| formula | symmetry | functional | result | expt. |
|---|---|---|---|---|
| ordered W₀.₂₅Mo₀.₇₅Cr | Pmmm, no. 47 | r2SCAN meta-GGA | reflectivity (450 nm) 58 %; reflectivity (550 nm) 61 %; reflectivity (633 nm) 60 %; reflectivity (650 nm) 60 % | - |
| CoPd | Pmma, no. 51 | r²SCAN with spin–orbit coupling | total spin magnetisation (μ₀M_spin) 1.08 T | CoPd (alloy, Fm-3m): saturation moment per atom 1.165 μB (magnetic induction) |
| F₁₂Fe₂Pb₃ | P1̄, no. 2 | r²SCAN+U and HSE06 | high-frequency dielectric constant 2.97; lattice contribution to the permittivity ε_latt 19.0; optical index n 1.72; birefringence δ 0.031; sub-gap reflectivity R 0.071; electronic polarizability αe 22.7 Å³ per formula unit | - |
| HfSi | F-43m | RPA@r²SCAN | energy relative to the Cmcm phase 1333 meV/atom | - |